{"compound": "tetragonal HgAl2S4", "space_group": "#82", "experiment": "volume = 22.07 Å³/atom (diffraction)", "method": "PBEsol", "mean atomic volume [Å3/atom]": 22}